DFT (LDA) predicts that Sb3Se2 [R-3m] (-2.4% biaxial strain in the (0001) plane) has a DOS near EF (about ±0.2 eV) of 0.558 states/eV per atom and a mean in-plane stress (negative in compression) of -1.708 GPa.
r2SCAN+rVV10 predicts that the Ba-Zn-Ga compound Ba6Zn2Ga [Fmmm] has a mean Ba Bader volume of 41.2 Å^3, a mean Zn Bader volume of 44.1 Å^3 and a mean Ga Bader volume of 47.1 Å^3.
DFT (r2SCAN) predicts that platinum silicide (Pt6Si5) [P21/m] has an upshift of the highest-wavenumber Raman line at 1% compressive linear strain of 21.4 cm-1.
DFT (r2SCAN) gives the V-Fe-Pt compound V2FePt9 [P4/mmm] a cell volume per atom of 15 Å3/atom.
DFT (r2SCAN) gives BiMgO5As [P-1] (evaluated at temperature T = 600 K) a median phonon mean free path for heat conduction of 22 nm, a median group velocity vg of the heat carriers of 2.3 km/s and a median lifetime of the phonons responsible for heat conduction of 8.1 ps.
r2SCAN+rVV10 predicts that orthorhombic InGaN2(110) [wurtzite (10-10)] with a rutile RuO2(101) overlayer has a shortest interatomic distance across the interface of 1.92 Å and an interface dipole potential of 0.294 eV.
DFT (r2SCAN) predicts that the (001) surface of LaSbS3 [P21/c] has a γ_surf of 0.2 J/m^2.
As measured, ZrGeO4 (I41/a) has a bulk modulus of 238 GPa (high-pressure angle-dispersive powder X-ray diffraction). rigid-ion Morse (force field) predicts that ZrGeO4 [Cmmm] has a K0 of 275 GPa.
Experimentally, the interface of MoTe2 with CdS (wurtzite) has a valence band offset of 0.9 eV (MoTe2's edge is the higher, textured CdS(0001) film on MoTe2(0001), photoemission). r2SCAN+rVV10 with HSE06 band edges gives P63/mmc MoTe2(0001) on P63mc CdS(10-10) a valence band offset Ev(MoTe2) − Ev(CdS) of 1.18 eV and a conduction band offset Ec(MoTe2) − Ec(CdS) of 0.200 eV.
DFT (PBEsol) gives Mg4SSe3 [Pmm2] a GH of 15.75 GPa, an isotropic Young's modulus in the Voigt–Reuss–Hill (VRH) scheme of 42.75 GPa, a ν_VRH of 0.357, an isotropic aggregate VP of 4.847 km/s and a polycrystalline transverse sound velocity of 2.285 km/s.
DFT (r2SCAN) predicts that the Y-Zn-Al compound Y3Zn4Al7 [C2/m] has a mean interband ε″ (800–2500 nm) of 36.
DFT (r2SCAN) gives magnesium molybdenum oxide (MgMo2O7) [Pa-3] a mass density of 3.06 g/cm3, a decomposition energy ΔEd (compound minus competing phases) of 18 meV atom⁻¹ and an E_coh of 5.59 eV atom⁻¹.